Computed values

In the lab, Mo3Sb7 (Im-3m) shows an electron–phonon coupling constant of 0.57 (polycrystal, by McMillan's formula, McMillan equation) and a superconducting temperature of 2.3 K.
Q: What does PBEsol+SOC give for Ir3Ge7-type molybdenum antimonide?
A: The λ is 0.89, the relative contribution of the three lowest phonon branches to λ is 10 %, the critical temperature for superconductivity is 7.5 K, the Tc (anisotropic) is 8.0 K, the superconducting transition temperature from the McMillan formula is 7.8 K and the Tc^AD is 8.1 K.

Task: estimate the PBEsol+SOC result for B2 WMo (Pm-3m).
Answer: λ 0.34, relative contribution of the three lowest phonon branches to λ 42 %, critical temperature for superconductivity 0.00 K, Tc (anisotropic) 0.14 K, phonon-enhanced Sommerfeld coefficient 3.3 mJ/(K² mol of formula units) and spin-summed density of states at the Fermi energy 0.53 per eV per atom